Na3TlAt4 in Cmmm
functional: r2SCAN+rVV10
E_f: -1.07 eV atom⁻¹

Rb2AgF6 in I4/mmm
functional: r2SCAN meta-GGA
E_f: -2.01 eV atom⁻¹

C24H20AlCl4P in I-4
functional: r2SCAN+rVV10
E_f: -0.18 eV atom⁻¹

CeUZn2Sb2O2 in P4mm
functional: r2SCAN meta-GGA
E_f: -1.72 eV atom⁻¹

Nb3Mo2Rh in P4/mmm
functional: r2SCAN meta-GGA
E_f: -0.23 eV atom⁻¹

ScICl in P-1
functional: r2SCAN+D3(BJ)
remark: doubtful: it includes the strain energy of another functional's geometry
E_f: -1.86 eV atom⁻¹

Ti3Pd5 in Ibam
functional: r2SCAN meta-GGA
E_f: -0.63 eV atom⁻¹

KAg2PO4 in I-42m
functional: r2SCAN meta-GGA
E_f: -1.63 eV atom⁻¹

CsSb2Cl7 in P-1
functional: r2SCAN+rVV10
E_f: -1.39 eV atom⁻¹

AlMoReO6 in P42nm
functional: r2SCAN meta-GGA
E_f: -2.27 eV atom⁻¹

Y2ScPtAu2In3 in Amm2
functional: r2SCAN meta-GGA
E_f: -0.92 eV atom⁻¹

L12 LiAl3
functional: HSE06+D3
E_f: -0.11 eV atom⁻¹

Zr3GeSi in Cmmm
functional: r2SCAN meta-GGA
E_f: -0.91 eV atom⁻¹

Ni3TeO6 in R3
functional: r2SCAN+U
E_f: -1.26 eV atom⁻¹
experiment: formation enthalpy = -1265 kJ/mol (powder, 298 K, transpiration vapour pressure)

FeCo2Ga3 in P4/mmm
functional: DFT (PBEsol)
E_f: -0.28 eV atom⁻¹

K4Ge(P2S6)2 in C2/c
functional: MS2
E_f: -0.75 eV atom⁻¹